| crystal | space group | theory | result | experiment |
|---|---|---|---|---|
| rhombohedral CrSr2SbO6 | R-3, No. 148 | r2SCAN | maximum magnetic moment on an individual atom 2.41 μ_B; magnetization 0.00 T; energy of the lowest non-ferromagnetic order relative to the ferromagnetic state -0.4 meV per magnetic atom | CrSr2SbO6 (P-1): ordered moment = 2.368 μB (for Cr, 2 K, neutron powder diffraction) |
| orthorhombic Co4EuSrAs4 | Cmmm, No. 65 | r2SCAN | maximum magnetic moment on an individual atom 6.80 μ_B; magnetization 0.67 T; magnitude of the spin polarisation P at the Fermi energy 25 %; energy of the lowest non-ferromagnetic order relative to the ferromagnetic state 5 meV per magnetic atom | - |